First-principles data

Crystal, Symmetry, System, Method, Remark, Result, experiment
Ca2CuSn6, Amm2, -, DFT (r2SCAN), -, real part of the dielectric function at 633 nm -6.4; imaginary part of the dielectric function at 633 nm 23, -
LaAg7Zn5, No. 44, -, DFT (r2SCAN), -, C44 20.4 GPa; C55 18.0 GPa; C66 14.1 GPa, -
HfSiC2, No. 26, -, r²SCAN50, -, cell volume per atom 12 Å^3/atom, -
Y3NbFe8, R3m, -, DFT (r2SCAN), -, ω_p 2.33 eV; root-mean-square Fermi velocity 3.41 ×10⁵ m/s; figure of merit ρ_0λ 34.3 ×10⁻¹⁶ Ω m²; minimum plasma frequency 2.24 eV; max. plasma freq. 2.37 eV; product of resistivity and electron mean free path along the most favourable axis 32.7 ×10⁻¹⁶ Ω m², -
LaYO2(O2), No. 8, at a temperature of 600 K, DFT (r2SCAN), -, upper cut-off frequency enclosing 50% of the integrated spectral thermal conductivity κ(ω) 73 cm⁻¹; upper cut-off frequency enclosing 90% of the integrated spectral thermal conductivity κ(ω) 175 cm⁻¹, -
BaMg2P2, No. 70, -, r²SCAN+rVV10, -, average Bader charge of Ba 1.38 e; average Bader charge of Mg 1.60 e; average Bader charge of P -2.29 e, -
Ba2MnZrO6, No. 225, -, r²SCAN+U, -, K/μ 1.53; longitudinal speed of sound 6.99 km s⁻¹; transverse acoustic velocity 4.13 km s⁻¹; mean sound velocity v_m 4.58 km s⁻¹; Debye characteristic temperature 577 K; minimum phonon thermal conductivity 1.5 W/m-K, -
TlBa2PuF8, No. 119, -, r²SCAN+U, -, Tl 6s PDOS per atom integrated over occupied states 1.9; centroid of the occupied Tl 6s PDOS (E_VBM = 0) -3.97 eV; Tl 6p PDOS per atom integrated over occupied states 0.4; centroid of the occupied Tl 6p PDOS (E_VBM = 0) -5.25 eV; Ba 5p PDOS per atom integrated over occupied states 5.9; centroid of the occupied Ba 5p PDOS (E_VBM = 0) -12.24 eV, -
GaN–a-Sn0.6Al0.4O1.8 interface, -, -, dielectric-dependent PBE0, a learned potential made the glass, calculated energy gap of the insulator 3.961 eV, -
Fe2GeO5, Cmcm, "(001) surface, 14.2 Å film", hybrid DFT (HSE06), -, calculated energy band gap 1.9 eV, -
Na2HfAs2, No. 164, -, PET-OMat-S (machine-learned potential), -, B_0 28 GPa, -
Ti4C3, No. 12, -, DFT (r2SCAN), -, electron-phonon interaction constant λ_el-ph 0.34; relative contribution of the three lowest phonon branches to λ 20 %; superconducting T_c 0.15 K; anisotropic superconducting transition temperature 0.24 K; critical temperature T_c estimated with McMillan's equation 0.17 K; Allen-Dynes superconducting critical temperature 0.17 K, -
BaRhRuO6, P312, at 300 K, DFT (r2SCAN), -, phonon thermal conductivity along the a axis 6.9 W/m-K; LTC along the b-axis 6.9 W/m-K; κ_L along c 2.8 W/m-K, -
ordered LaIn0.75Ga0.25O3, No. 2, -, SevenNet-l3i5 (machine-learned potential), -, B_0 144 GPa, -
rhodium silicide, No. 62, -, DFT (r2SCAN), -, cell volume per atom 14 Å^3/atom, RhSi (P21/c): volume = 13.04 Å³/atom (diffraction)
CaSi7N10, No. 7, conduction-band electrons, r²SCAN with spin–orbit coupling, -, Seebeck coefficient at 300 K and a carrier concentration of 1e+18 cm⁻³ -419 uV/K; Seebeck coefficient at 300 K and a carrier concentration of 1e+19 cm⁻³ -227 uV/K; Seebeck coefficient at 300 K and a carrier concentration of 1e+20 cm⁻³ -77 uV/K; Seebeck coefficient at 300 K and a carrier concentration of 1e+21 cm⁻³ -9 uV/K, -